Computed values

With r2SCAN+rVV10 shifted to the HSE06 gap, we obtain for CuRe2O8 [P-1, No. 2] a photon energy hν at the 1 per micron onset of direct absorption of 3.78 eV, a calculated onset–gap separation (E_onset − E_gap) of 0.08 eV, a photon energy hν at the 10 per micron onset of direct absorption of 5.45 eV, an absorption coefficient at 589 nm from direct transitions of 0.00 per μm and an ideal PCE at 0.5 μm absorber thickness (direct transitions only) of 0.3 %.

Calculations on Ba3Zn4Al4 [I-43m, No. 217] with DFT (r2SCAN) yield a C11 of 97.4 GPa, a C12 of 15.2 GPa and a C44 of 21.1 GPa.

With r2SCAN with spin–orbit coupling, we obtain for ZnGa3ON3 [P1] an intrinsic conductivity per unit relaxation time (σ/τ) along the best-conducting principal axis at T = 900 K of 0.00027 ×10¹⁸ per Ω m s, a relaxation-time-normalized conductivity at 900 K (undoped, second-highest principal value) of 0.00026 ×10¹⁸ per Ω m s and a smallest principal value of intrinsic σ/τ at 900 K of 0.00023 ×10¹⁸ per Ω m s.

Calculations on La2AuAl7 [P4mm, No. 99] with DFT (r2SCAN) yield a ratio of absorption cross-section to particle volume for a small sphere suspended in water at wavelengths of 400 to 700 nm of 12 μm²/μm³ and a ratio of absorption cross-section to particle volume for a small sphere suspended in water at wavelengths of 700 to 1350 nm of 4.1 μm²/μm³.

Calculations on NaYS2 [R-3m, No. 166] with DFT (r2SCAN) (remark: without LO-TO splitting) yield a top zone-centre optical mode of 278 cm-1. Measurements on it find a highest zone-centre phonon of 279 cm⁻¹ (powder, Raman).

With DFT (r2SCAN), we obtain for Ag3TaS4 [Pmn2_1, No. 31] a silver phonon band centre of 66 cm-1, a tantalum phonon band centre of 140 cm-1 and a sulfur phonon band centre of 251 cm-1.

Calculations on Ag5PTe2Se4 [Amm2, No. 38] with r2SCAN+rVV10 yield a ħω_p of 2.39 eV, a root-mean-square Fermi velocity of 5.95 ×10⁵ m/s, a ρ0 × λ of 55.2 ×10⁻¹⁶ Ω m², a smallest principal plasma frequency of 0.82 eV, a largest principal value of ωp of 3.74 eV and a resistivity–mean free path product along the best axis of 25.7 ×10⁻¹⁶ Ω m².

Calculations on Ag in dilute solid solution in CuAu-type NiPt with DFT (r2SCAN) (remark: it replaces Ni) yield a dissolution energy at saturation of 0.66 eV and a solute misfit volume of 6.9 Å³ per solute atom.

With HSE06 with spin–orbit coupling, we obtain for free carriers (electrons) in BaTi2O5 [Pnma, No. 62] a thermopower at 300 K for a doping level of 1e+18 cm⁻³ of -606 μV K⁻¹, a thermopower at 300 K for a doping level of 1e+19 cm⁻³ of -408 μV K⁻¹ and a thermopower at 300 K for a doping level of 1e+20 cm⁻³ of -217 μV K⁻¹.

With DFT (r2SCAN), we obtain for Nb5AlP2 [I4/mcm] a superconducting gap parameter Δ of 0.26 meV, a relative width of the superconducting gap distribution of 33 %, a London penetration depth λL of 60 nm, a ξ of 250 nm, a Sommerfeld constant γ including the electron-phonon factor (1 + λ) of 13 mJ/(K² mol of formula units) and a Fermi-level density of states g(EF) summed over spin of 0.47 per eV per atom.

Calculations on Cl on the O site in Pb2NbO2(SeO3)2Cl [P2_1, No. 4] (site 2a at 0.33 0.51 0.76) with hybrid DFT (HSE06) yield a (+/−) transition level above the valence band of 2.73 eV and a (+/−) transition level below the conduction band of 0.86 eV.

With r2SCAN with HSE06's shift, we obtain for amorphous B50Y29Mg12Ti9 oxide (remark: a learned potential made the glass) a calculated E_Tauc of 4.758 eV and a n(633 nm) of 1.782.

With DFT (r2SCAN), we obtain for Nd3Cu4Sn4 [Immm, No. 71] an E_f of -0.58 eV atom⁻¹.

Calculations on free carriers (electrons) in Nb2Ru3Si2 [R3m, No. 160] with HSE06 with spin–orbit coupling yield a thermopower at 300 K for a doping level of 1e+18 cm⁻³ of -434 μV K⁻¹, a thermopower at 300 K for a doping level of 1e+19 cm⁻³ of -242 μV K⁻¹, a thermopower at 300 K for a doping level of 1e+20 cm⁻³ of -87 μV K⁻¹ and a thermopower at 300 K for a doping level of 1e+21 cm⁻³ of -22 μV K⁻¹.

With r2SCAN with HSE06 band edges, we obtain for a Ge-site vacancy in Sr2Ge3O8 [C2/m, No. 12] (site 4h at 0 0.26 0.5) a no. of unpaired e⁻ (charge -4) of 0.00.

With r2SCAN+rVV10, we obtain for GeTe [Cmcm] a monolayer ionization potential of 4.16 eV, a monolayer electron affinity χ of 3.66 eV, an out-of-plane distance between a layer's outermost nuclei of 3.04 Å, an interlayer spacing in the crystal of 6.14 Å and a d_min (interlayer, atom to atom) of 3.89 Å.